Calculated properties

| compound | space group | functional | result | measured |
|---|---|---|---|---|
| Y2CuAg | Amm2 | DFT-r2SCAN | theoretical band gap Eg 0.00 eV | - |
| AgAlSe2 | No. 166 | r2SCAN shifted to the HSE06 gap | zero-frequency electronic refractive index 2.64; high-frequency dielectric constant 6.95; n(589 nm) 2.89; long-wavelength birefringence 0.268; birefringence at a wavelength of 589 nm 0.261; threshold energy for direct absorption of 1 per micrometer 2.21 eV | AgAlSe2 (chalcopyrite, I-42d): refractive index = 2.47 |
| vacancy-ordered double perovskite Rb2TeBr6 | Fm-3m | r2SCAN0 | theoretical band gap Eg 3.33 eV | optical gap = 2.0 eV (300 K, diffuse reflectance) |
| Ba2Mg3Al | No. 166 | DFT-r2SCAN | ε2 at 0.5 eV excluding the intraband (Drude) term 84; ε2 at 0.75 eV excluding the intraband (Drude) term 65; ε2 at 1 eV excluding the intraband (Drude) term 33; ε2 at 1.25 eV excluding the intraband (Drude) term 19; ε2 at 1.5 eV excluding the intraband (Drude) term 15; ε2 at 2 eV excluding the intraband (Drude) term 14 | - |